DFT results

At the r²SCAN+U level, MnCe₂O₄ (space group No. 227) (remark: One compound that might be among its lowest competing phases, Ce16O27 (from the Materials Project, space group P1, with 86 atoms in its primitive cell), went uncalculated, so the energy above the hull may be too low) shows an energy above hull of 224 meV/atom. According to r²SCAN+rVV10 with HSE06 band edges, a vertical InOBr/BiOBr heterostructure of monolayers has an electron barrier from the lower sheet into the upper of 0.536 eV. According to DFT-r2SCAN, Ga₂Ni₂CaB (space group No. 123) has a field gradient Vzz (Ca) of -1.37 ×10²¹ V/m², a field gradient's asymmetry (Ca) of 0.00, a quadrupole coupling size (Ca) of 1.35 MHz, a highest NQR line (Ca) of 0.289 MHz, a field gradient Vzz (Ni) of -0.96 ×10²¹ V/m² and a field gradient's asymmetry (Ni) of 0.62. According to r²SCAN+U, NiN₂O₆ (space group No. 205) (remark: without LO-TO splitting) has a highest zone-center phonon frequency of 1481 cm-1. According to SOGGA, BaSF (space group No. 12) has a lowest optical phonon at the zone centre (negative if imaginary) of 70.22 cm⁻¹. According to HSE06 + spin-orbit coupling, n-type conduction in La₄N₂S₃ (space group No. 58) has a Seebeck coefficient at 300 K (doping 1e+18 per cm³) of -498 μV/K, a Seebeck coefficient at 300 K (doping 1e+19 per cm³) of -302 μV/K, a Seebeck coefficient at 300 K (doping 1e+20 per cm³) of -128 μV/K and a Seebeck coefficient at 300 K (doping 1e+21 per cm³) of -29 μV/K. As measured, Li3In2(PO4)3 (P21/c) has a density of 3.78 g/cm³ (β, monoclinic high-temperature modification, calculated from lattice parameters). At the DFT-r2SCAN level, Li3In2(PO4)3 (space group P21/c) shows an energy above hull of 7 meV/atom, a cohesive energy of 5.07 eV/atom and a density of 3.80 g/cm³. At the DFT-HSE06 level, a neutral Ir vacancy (V(Ir)) (site 1 of 3) in ordered YIr₂Ge₀.₅Si₁.₅ (space group No. 115) (30-atom cell, chemical potentials of the pure elements) (remark: doubtful: it includes the strain energy of another functional's geometry) shows a formation energy of 2.91 eV. According to r²SCAN+U, MnCuTeO₆ (space group No. 102) (absolute temperature 600 K) has a cubic forces at classical thermal displacements percent of harmonic of 21, a four phonon percent of heat carrying phonons scattering of 7 and a tunnelling percent of conductivity of 12. At the DFT-r2SCAN level, Cr₂Bi₆O₁₅ (space group No. 37) shows an electrons per atom (filled shells, Bi 6s) of 1.7, a band centre from the valence band top (filled shells, Bi 6s) of -7.65 eV, an electrons per atom (filled shells, Bi 6p) of 1.3, a band centre from the valence band top (filled shells, Bi 6p) of -2.99 eV, an electrons per atom (filled shells, Cr 3d) of 3.9 and a band centre from the valence band top (filled shells, Cr 3d) of -3.90 eV. According to r²SCAN with HSE06 band edges, Li at the Mg position (Li(Mg)) in hexagonal Mg₃BN₃ (Wyckoff position 4f (1/3, 2/3, 0.12), most favorable growth conditions for the defect) (remark: further charges may be stable) has a formation energy with Fermi level in mid gap of 1.23 eV. Experiment gives SnO2 (rutile, P42/mnm) a transverse speed of sound of 3.818 km/s (298 K, Hill average from single-crystal constants, ultrasonic pulse) and a Debye temperature of 563 K. According to SG4, anatase-type SnO₂ has a transverse speed of sound in a polycrystal of 2.877 km/s and an elastic Debye temperature of 401.6 K.